Calculated properties

Q: What does PBE0 give for cubic Mn1 O4 V2 in Fd-3m?
A: The spin moment per Mn atom is 4.03 Bohr magnetons and the spin moment per V atom is 1.56 Bohr magnetons.
In the lab, it shows an ordered moment of 4.2 μB (for Mn, roughly, at 5 K, by neutron diffraction, on a powder) and an ordered moment of 1.3 μB (for V, roughly, at 5 K, by neutron diffraction, on a powder).

Q: What does revTPSS give for rock-salt manganese(II) oxide?
A: The spin moment per Mn atom is 4.05 Bohr magnetons.
Experiment gives it an ordered moment of 4.7 μB (rock-salt, for Mn).

Q: What does r2SCAN give for cubic potassium manganese fluoride?
A: The spin moment per Mn atom is 4.19 Bohr magnetons.
Experiment gives it an ordered moment of 5.1 μB (perovskite, for Mn, neutron diffraction).